Crystal & Space group & Case & Functional & Result & measured \\
\hline
(100)-oriented RaTe surface & Fm$\bar{3}$m, no. 225 & against: water & r2SCAN+rVV10 & surface ionisation potential from a semi-local functional 4.55 eV; depth of the conduction band minimum below the vacuum level in semilocal DFT 2.39 eV & - \\
SrAuSb & P63/mmc & - & r2SCAN+rVV10 & volume per atom 27.7 Å3/atom & volume = 27.40 Å³/atom (diffraction) \\
CdZn$_2$Te$_3$ & Cc, no. 9 & F replacing Te (FTe), site 4a at 0.13 0.26 0.87, in the growth that favours it most & r2SCAN+rVV10 with HSE06 band edges & E$_{form}$ at the VBM (q = +1) 0.80 eV; E$_{form}$ at the VBM (q = 0) 2.31 eV; E$_{form}$ at the VBM (q = -1) 3.02 eV & - \\
CoPd5 & Cmmm & (001) surface, ending in 3 Pd over CoPd2 & r²SCAN & work function Φ 4.95 eV & - \\
MgGa$_2$Se$_2$S$_2$ & R$\bar{3}$m, no. 166 & - & r2SCAN+rVV10 & rigidity modulus 22.2 GPa; modulus of elasticity 55.8 GPa; Poisson's ratio 0.26; ρ$_{calc}$ 4.07 g/cm3; B 35.1 GPa; elastic anisotropy index Aᵁ 1.6 & - \\
NbWPd2 & Pmmm & - & PBEsol & formation energy -0.14 eV per atom & - \\
ScHf$_2$Co$_4$Ge$_4$ & Immm, no. 71 & - & r²SCAN & Co-site μ$_{spin}$ magnitude (incl. SOC) 0.95 Bohr magnetons & - \\
cubic BaSnO$_3$ & Pm$\bar{3}$m, no. 221 & - & r²SCAN & volume per atom 14.1 Å3/atom & volume = 13.87 Å³/atom (diffraction) \\
CaGeSeO$_6$ & P312, no. 149 & at 300 K & r²SCAN & lattice thermal conductivity κ$_L$ in the a direction 17 W/(m K); phonon thermal conductivity along b 17 W/(m K); phonon thermal conductivity parallel to c 6.9 W/(m K) & - \\
C$_{12}$H$_6$N$_{18}$ORb$_2$ & C2/c, no. 15 & - & r2SCAN+rVV10 & modulus of the oxygen nuclear quadrupole coupling e²Qq/h 8.57 MHz; highest NQR transition frequency for O 2.33 MHz & - \\
Ba$_2$CaSnS$_4$ & P2/m, no. 10 & - & r2SCAN+SOC & intrinsic electrical conductivity in the most conductive direction divided by the relaxation time at 900 K 0.00035 ×10¹⁸ per Ω m s; second-largest eigenvalue of the σ/τ tensor at zero doping and 900 K 0.00035 ×10¹⁸ per Ω m s; intrinsic conductivity per relaxation time σ/τ at 900 K along the least conductive axis 0.00028 ×10¹⁸ per Ω m s & - \\
Sr3Cr2O8 & P1 & - & r2SCAN+U shifted to the HSE06 gap & static refractive index n(0) 2.03; optical permittivity ε$_{opt}$ 4.10; RI at 589 nm 2.22; Δn(λ → ∞) 0.069; Δn(589 nm) 0.141; threshold energy for direct absorption of 1 per micrometer 2.34 eV & - \\
Y$_2$Ir$_4$GaSi$_3$ & P$\bar{4}$m2, no. 115 & - & r²SCAN & unscreened free-carrier plasma energy ħω_p 3.97 eV; smallest principal Drude plasma energy ħω_p 2.88 eV; energy of the lowest plasmon mode 19.34 eV; localized surface plasmon resonance quality factor −ε$_1$/ε$_2$ at 633 nm 0.06; solar absorptance α$_s$ (opaque) 45 %; visible light transmittance of a 10 nm film 27 % & - \\
pyrochlore Ca$_2$Ru$_2$O$_7$ & - & - & r²SCAN & modulus of the ruthenium nuclear quadrupole coupling e²Qq/h 15.2 MHz; highest NQR transition frequency for Ru 4.34 MHz & - \\
La$_4$IrPd$_2$ & C2/m, no. 12 & - & r²SCAN & second-order elastic constant C$_{44}$ 22.2 GPa; second-order elastic constant C$_{55}$ 8.9 GPa; second-order elastic constant C$_{66}$ 16.5 GPa; second-order elastic constant C$_{15}$ -5.2 GPa; second-order elastic constant C$_{25}$ 0.3 GPa; second-order elastic constant C$_{35}$ 0.6 GPa & - \\
Ta$_2$CrMn$_3$ & R$\bar{3}$m, no. 166 & - & r²SCAN & net magnetization 0.76 Bohr magnetons per atom & - \\